DFT (r2SCAN) predicts that FePO4 (C2) has a mean atomic volume of 19 Å^3/atom. In the lab, FePO4 (P3121) shows a volume of 13.94 Å³/atom (diffraction). DFT (r2SCAN) predicts that LaY2Si2 (Cmmm) has a mean atomic volume of 26 Å^3/atom. r2SCAN+D4 predicts that C4H4O4Br2 (C2/c) has a mean atomic volume of 12 Å^3/atom. In the lab, C4H4O4Br2 (C2/c) shows a volume of 13.24 Å³/atom (298 K, diffraction). r2SCAN+rVV10 predicts that Cs2PoF6 (Fm-3m) has a mean atomic volume of 22 Å^3/atom. DFT (r2SCAN) predicts that Tb2HgTl3 (Cmmm) has a mean atomic volume of 26 Å^3/atom. DFT (PBE) gives TmIrPtSi2 (P4/nmm) a mean atomic volume of 17 Å^3/atom. DFT (PBEsol) gives Cr3Si-type Ti3Pt a mean atomic volume of 15 Å^3/atom. Experiment gives Ti3Pt (Pm-3n) a volume of 15.91 Å³/atom (diffraction). PET-MAD-S 1.6 (machine-learned potential) gives B2AsN (P-4m2) a mean atomic volume of 10 Å^3/atom. DFT (r2SCAN) gives PbCl2 (Fm-3m) a mean atomic volume of 29 Å^3/atom. As measured, PbCl2 (Pnma) has a volume of 25.91 Å³/atom (diffraction). vdW-DF-cx predicts that lead metaantimonate (P-31m) (external pressure of 3 GPa) has a mean atomic volume of 15 Å^3/atom. Experimentally, PbSb2O6 (P-31m) at ambient pressure has a volume of 14.49 Å³/atom (diffraction). DFT (r2SCAN) gives ThCr2Si2-type BaZn2As2 a mean atomic volume of 23 Å^3/atom. Experimentally, BaZn2As2 (Pnma) has a volume of 23.19 Å³/atom (diffraction). DFT (PBEsol) gives Nowotny–Juza LiCdN a mean atomic volume of 12 Å^3/atom. DFT (r2SCAN) gives LiAgF3 (Pnma) a mean atomic volume of 13 Å^3/atom. DFT (r2SCAN) predicts that Ba2ScSbO6 (Fm-3m) has a mean atomic volume of 14 Å^3/atom. DFT (PBE) predicts that Rb2FeF6 (I4/mmm) has a mean atomic volume of 19 Å^3/atom. PET-OMAD-S (machine-learned potential) predicts that Hf3ZrN4 (P4/mmm) has a mean atomic volume of 11 Å^3/atom. DFT (LDA) predicts that InGaAlP3 (P3m1) (uniaxial strain ε = +0.8% along [0001]) has a mean atomic volume of 22 Å^3/atom. DFT (r2SCAN) gives SbTeO5F (Imma) a mean atomic volume of 16 Å^3/atom. DFT (r2SCAN) gives ScTaNi2Si2 (Pmn21) a mean atomic volume of 14 Å^3/atom. DFT (r2SCAN) predicts that uranyl dichloride (Pnma) has a mean atomic volume of 22 Å^3/atom. In the lab, it shows a volume of 20.99 Å³/atom (diffraction). vdW-DF-cx predicts that MgIn2GeN4 (I-4) has a mean atomic volume of 14 Å^3/atom. PET-OMAD-S (machine-learned potential) gives TiSiC2 (P3m1) a mean atomic volume of 12 Å^3/atom. RPBE predicts that D022 TaAl3 (I4/mmm) has a mean atomic volume of 16 Å^3/atom. Experimentally, it has a volume of 15.75 Å³/atom (293 K, diffraction). DFT (r2SCAN) predicts that LuHfB8 (Cmmm) has a mean atomic volume of 9 Å^3/atom. DFT (PBE) predicts that BaLa4Y5 (P-3m1) has a mean atomic volume of 36 Å^3/atom. DFT (r2SCAN) gives TaCo (P4/mmm) (without spin polarization) a mean atomic volume of 14 Å^3/atom. DFT (r2SCAN) predicts that TiRuH (P4/mmm) has a mean atomic volume of 11 Å^3/atom. DFT (r2SCAN) predicts that Cu3Zn2S5 (P6_3/mmc) has a mean atomic volume of 18 Å^3/atom. PET-MAD-S 1.6+D3(BJ) (machine-learned potential) gives Al2NP (R3m) (-1.6% biaxial strain in the (0001) plane) a mean atomic volume of 14 Å^3/atom. DFT (r2SCAN) predicts that Li6SrRh2 (P6/mmm) has a mean atomic volume of 18 Å^3/atom. revPBE gives HfW3Al2C2 (P3m1) a mean atomic volume of 14 Å^3/atom. r2SCAN+U gives RaMnO3 (P6_3/mmc) a mean atomic volume of 14 Å^3/atom.